Simulation summary

Calculations on GdAuAl3 (P4/nmm, no. 129) with r²SCAN, from the elastic constants yield a vL (polycrystal) of 4.55 km s⁻¹, a transverse elastic wave velocity vt of the polycrystalline material of 2.38 km s⁻¹ and a θD from the elastic constants Cij of 293 K. With a test of r²SCAN+U's magnetic order (no splitting calculated), we obtain for CrSnOsO6 (P42nm, no. 102) an average altermagnetic spin splitting (HSE06) of 0.000 eV. Calculations on Ti (P6/mmm, no. 191) (+0.5% [1-100] uniaxial strain) with PBEsol yield an a of 4.530 angstrom, a unit-cell edge length c of 2.797 angstrom, a density of 4.814 g/cm^3, a mean NN distance of 2.669 angstrom, a shortest bond length from Ti to its first coordination sphere of 2.605 angstrom and a longest Ti bond length in the first coordination shell of 2.969 angstrom. Experimentally, unstrained Ti (P6/mmm) has a = 4.627, c = 2.83 Å (polycrystal, X-ray diffraction). Experimentally, unstrained Ti (P63/mmc) has a density of 4540 kg/m³ (at STP). Calculations on Sn3Se2S4 (C2/m, no. 12) with r²SCAN+rVV10 yield a formation energy of -0.49 eV/atom. Calculations on AgCr3V2S8 (Cm, no. 8) with r2SCAN (remark: the magnetic order is undecided) yield a site magnetic moment (max.) of 2.72 μ_B, a saturation magnetization of 0.32 T, a magnitude of the spin polarisation of the Fermi-level density of states of 100 % and a min(E_non-FM) − EFM of -23.3 meV per magnetic atom. With PBE, we obtain for W3Ta2 (R-3m, no. 166) a theoretical VBM–CBM gap of 0.00 eV. Calculations on C (R-3m) (at 4 GPa) with rev-vdW-DF2 yield a volumetric strain of -7.136 %. With r²SCAN+rVV10, we obtain for Tl2TeCl6 (Fd-3m, no. 227) a theoretical smallest direct band-gap energy Eg,dir of 3.62 eV. Calculations on hcp Li (P63/mmc) (+1.5% uniaxial strain along [0001]) with revPBE+D3(BJ) (remark: doubtful: the k-mesh, or the interpolation on it, may be too coarse) yield a strain energy Es of 0.200 meV per atom and a σ (uniaxial, tension positive) of 0.705 GPa. With r²SCAN+U, we obtain for cubic perovskite CaMnO3 a site magnetic moment (max.) of 2.45 μ_B, a saturation magnetization of 0.00 T and a min(E_non-FM) − EFM of -92 meV per magnetic atom. In the lab, CaMnO3 (orthorhombic perovskite, Pnma) shows an ordered moment of 2.75 μB (for Mn). Calculations on LiCaN (P4/nmm) with r²SCAN, of the electrons alone, at long wavelengths yield a n of 2.389 and a birefringence δ of 0.000. With vdW-DF3-opt2, we obtain for SbTeI (C2/m, no. 12) a density of 5.94 g/cm^3 and an energy relative to the most stable decomposition products of 9 meV per atom. When SbTeI (Pnma) is measured, the density is 5.96 g/cm³ (298 K, X-ray). With r²SCAN+rVV10, we obtain for Bi(BF4)F2 (P-1, no. 2) a V/N of 14.5 Å³ per atom. With r²SCAN+D4, we obtain for ZrCl4 (Cmmm, no. 65) a theoretical smallest direct band-gap energy Eg,dir of 2.45 eV. With r2SCAN, we obtain for half-Heusler LaPtBi (F-43m) a formation energy of -1.17 eV/atom. Calculations on PrRuBN (P4/nmm) with PBEsol, Reuss's bound at 300 K yield a PBEsol Reuss bulk modulus KR at 300 K of 186 GPa.